Simulation summary

formula	symmetry	measured	method	calculated direct band gap [eV]
TiZnRb2O4	Cmc21, #36	-	HSE	4.96
InSc2KSe4	P-6m2, #187	-	HSE	2.32
HgTe	P-1	HgTe (F-43m): band gap = 0 eV (a semimetal, at an unstated temperature)	HSE	1.37
AgCs2F6	Cmc21, #36	-	r²SCAN	0.75
rubidium oxide (Rb2O)	P21/c, #14	-	HSE	2.46
OsKCl6	C2/m, #12	-	r²SCAN	1.28
potassium sodium niobate (KNaNb2O6)	R3m, #160	-	HSE	3.71
aluminum arsenite (AlAsO3)	Pnma, #62	-	HSE	4.94
CaSiO2(OH)2	Fdd2	-	r2SCAN+rVV10	4.98
potassium trichloride (KCl3)	Pnma, #62	-	r2SCAN+rVV10	2.97
magnesium chlorite (Mg(ClO2)2)	P21/m, #11	-	r2SCAN+rVV10	2.36
CsMnCl3	R-3m	-	r2SCAN+U+rVV10	4.49